Computed values

According to DFT (r2SCAN), LaNiIO₆ [P312] has a volume of 13.4 Å³/atom. At the DFT (r2SCAN) level, Ag₄PtAu [P3̄m1] (3/3 SL) shows a volume of 16.9 Å³/atom. According to r2SCAN+rVV10, MnTaNb2S6 [Cmc21] has a volume of 19.5 Å³/atom. According to DFT (r2SCAN), La₂GeS₅ [Pbam] has a volume of 21.9 Å³/atom. As measured, La2GeS5 (P21/c) has a volume of 23.47 Å³/atom (diffraction). At the DFT (r2SCAN) level, Al₆PSb₅ [Pmmm] shows a volume of 21.0 Å³/atom. At the DFT (r2SCAN) level, DyY3N4 [Pm-3m] shows a volume of 14.7 Å³/atom. According to PET-OMat-S (machine-learned potential), YLuNi₂Sb₂ [P4̄m2] (1/1 SL) has a volume of 20.9 Å³/atom. At the DFT (r2SCAN) level, rock-salt CdSe ((001) in-plane biaxial strain of -1%) shows a volume of 22.7 Å³/atom. Measurements on unstrained CdSe (P63mc) find a volume of 28.05 Å³/atom (diffraction).